Crystal	Symmetry	experiment	Functional	Result
Sc₅Sb₄Te	Immm	-	r2SCAN	modulus of rigidity (G) 43 GPa; Young's modulus (Y) 107 GPa
BaHgSe₂	Pmc2₁	-	r²SCAN+rVV10	modulus of rigidity (G) 17.3 GPa; Young's modulus (Y) 44.8 GPa; Poisson's ratio 0.30; density ρ 6.64 g/cc; bulk modulus of elasticity 37.1 GPa; elastic anisotropy (universal index) 0.24
wurtzite zinc monosulfide	P6₃mc	shear modulus = 33.3 GPa (single crystal), Young's modulus = 87.3 GPa (single crystal)	r2SCAN	modulus of rigidity (G) 35 GPa; Young's modulus (Y) 92 GPa
PdAu2Zn4	Cmmm	-	r2SCAN	modulus of rigidity (G) 32.1 GPa; Young's modulus (Y) 88.5 GPa; Poisson's ratio 0.38; density ρ 11.1 g/cc; bulk modulus of elasticity 120 GPa; elastic anisotropy (universal index) 1.8
C₁₂H₁₂N₆O₄	P1̄	-	r²SCAN+rVV10	modulus of rigidity (G) 5.9 GPa; Young's modulus (Y) 15.6 GPa; Poisson's ratio 0.32; density ρ 1.55 g/cc; bulk modulus of elasticity 12.8 GPa; elastic anisotropy (universal index) 3.3
Ni₄BP	P4/mmm	-	r2SCAN	modulus of rigidity (G) 76.2 GPa; Young's modulus (Y) 205 GPa; Poisson's ratio 0.35; density ρ 7.29 g/cc; bulk modulus of elasticity 222 GPa; elastic anisotropy (universal index) 0.53
α-indium(III) iodate	-	-	r2SCAN	modulus of rigidity (G) 14.3 GPa; Young's modulus (Y) 36.7 GPa; Poisson's ratio 0.28; density ρ 5.01 g/cc; bulk modulus of elasticity 24.6 GPa; elastic anisotropy (universal index) 1.6
MgAl6O10	Cm	-	r2SCAN	modulus of rigidity (G) 110 GPa; Young's modulus (Y) 280 GPa; Poisson's ratio 0.27; density ρ 3.62 g/cc; bulk modulus of elasticity 205 GPa; elastic anisotropy (universal index) 0.99
Sc₃InCN	P3̄m1	-	r2SCAN	modulus of rigidity (G) 62.1 GPa; Young's modulus (Y) 155 GPa; Poisson's ratio 0.25; density ρ 4.77 g/cc; bulk modulus of elasticity 103 GPa; elastic anisotropy (universal index) 0.27
La₂Pd₆Ge	C2/m	-	r2SCAN	modulus of rigidity (G) 33.3 GPa; Young's modulus (Y) 91.7 GPa; Poisson's ratio 0.37; density ρ 9.59 g/cc; bulk modulus of elasticity 122 GPa; elastic anisotropy (universal index) 0.51
BeSnAsP	Cc	-	r2SCAN	modulus of rigidity (G) 51 GPa; Young's modulus (Y) 124 GPa
C₃₂H₃₀Cu₂N₆O₆	P1̄	-	r²SCAN+rVV10	modulus of rigidity (G) 7.1 GPa; Young's modulus (Y) 18.2 GPa; Poisson's ratio 0.28; density ρ 1.66 g/cc; bulk modulus of elasticity 12.2 GPa; elastic anisotropy (universal index) 6.7